MgIr4Al3 (Cmmm) by DFT (r2SCAN) => magnetic moment 0.00 μB per atom
K<sub>2</sub>Pt<sub>2</sub>B (I4cm) by DFT (r2SCAN) => magnetic moment 0.00 μB per atom
Zr<sub>2</sub>Ti<sub>2</sub>As<sub>3</sub> (I2<sub>1</sub>3) by DFT (r2SCAN) (remark: the magnetic order is undecided) => magnetic moment 0.05 μB per atom
Zr<sub>2</sub>V<sub>3</sub>N<sub>3</sub> (C2) by DFT (PBE) => magnetic moment 0.00 μB per atom
CuCo(CO<sub>3</sub>)<sub>2</sub> (P-1) by DFT (r2SCAN) => magnetic moment 0.20 μB per atom
Pr<sub>6</sub>Fe<sub>13</sub>Cu (I4/mcm) by DFT (r2SCAN) (remark: 4f moments left out) => magnetic moment 1.57 μB per atom
KBeCl<sub>3</sub> (R32) by hybrid DFT (HSE06) => magnetic moment 0.00 μB per atom
CsTi2NTe2 (P4/mmm) by r²SCAN+rVV10 => magnetic moment 0.00 μB per atom
PbO (C2/c) by r²SCAN+rVV10 => magnetic moment 0.00 μB per atom
BaNb<sub>2</sub>O<sub>6</sub> (barium metaniobate) (Pmma) by DFT (r2SCAN) => magnetic moment 0.00 μB per atom
Li<sub>3</sub>IrGe (R3m) by DFT (r2SCAN) => magnetic moment 0.00 μB per atom
LaTiSbO6 (P312) by r²SCAN+rVV10 => magnetic moment 0.00 μB per atom
Cu<sub>4</sub>TiS<sub>4</sub> (I-42m) by r²SCANh => magnetic moment 0.00 μB per atom
RbCuSe (P6<sub>3</sub>/mmc) by hybrid DFT (HSE06) => magnetic moment 0.00 μB per atom
CaTi<sub>3</sub>N<sub>4</sub> (C2/m) by DFT (r2SCAN) => magnetic moment 0.00 μB per atom
Rb<sub>2</sub>PdPb<sub>6</sub> (P-62m) by r²SCAN+rVV10 => magnetic moment 0.00 μB per atom
CuGeSiO5 (Imm2) by DFT (r2SCAN) => magnetic moment 0.00 μB per atom
Fe<sub>3</sub>CrO<sub>6</sub> (Pc) by r²SCAN+U => magnetic moment 0.00 μB per atom
IrS2 (Pbcn) by DFT (r2SCAN) => magnetic moment 0.00 μB per atom
TlCdHfF<sub>7</sub> (Cmcm) by DFT (r2SCAN) => magnetic moment 0.00 μB per atom
Ba<sub>2</sub>La<sub>2</sub>CoTe<sub>2</sub>O<sub>12</sub> (R-3) by r²SCAN+U => magnetic moment 0.00 μB per atom; vs lab value: saturation moment per atom 0.1105 μB (powder, in a saturating field, 1.3 K, pulsed-field magnetisation)
manganese tungstate (P6₃mc) by DFT (PBE) => magnetic moment 0.00 μB per atom
beta-zirconium diantimonide by r²SCAN+rVV10 => magnetic moment 0.00 μB per atom
NaYCu2O4 (P4/mmm) by DFT (r2SCAN) => magnetic moment 0.00 μB per atom
Al2TiO5 (Cm) by DFT (r2SCAN) => magnetic moment 0.00 μB per atom
Sr<sub>3</sub>YSbTe<sub>3</sub> (P4/mmm) by r²SCAN+rVV10 => magnetic moment 0.00 μB per atom
SrCaHf2O6 (Pmc21) by DFT (r2SCAN) => magnetic moment 0.00 μB per atom
LiTl<sub>9</sub>Mn<sub>3</sub>F<sub>24</sub> (Pmm2) by r²SCAN+U => magnetic moment 0.00 μB per atom
TlCl (thallium monochloride) (I4<sub>1</sub>/amd) by r²SCAN+rVV10 => magnetic moment 0.00 μB per atom
Mn<sub>2</sub>Os<sub>7</sub>C (P-6m2) by DFT (r2SCAN) => magnetic moment 0.00 μB per atom
Rh<sub>9</sub>Ga<sub>5</sub> (C2/m) by DFT (PBE) => magnetic moment 0.00 μB per atom
CsRbI3 (Cm) by r²SCAN+rVV10 => magnetic moment 0.00 μB per atom